Calculated properties

YAlB₂O₆ (C2/c, #15); an estimate of Ce³⁺'s light (r²SCAN+U ΔSCF and a learned potential's force constants, scaled to measurement); est. Ce(III) 5d-to-4f transition energy in emission: 3.62 eV
HfZrTi (P6₃/mmc, #194); r2SCAN; DOS at EF: 0.74 per eV per atom